First-principles data

Formula, Space group, Theory, Energy of Mn²⁺'s emission [eV]
MgAl2SiN4, Pmn21, "a hybrid's calculation of manganese's light (HSE06 ΔSCF on r2SCAN+U's structure, scaled to measurement)", 1.946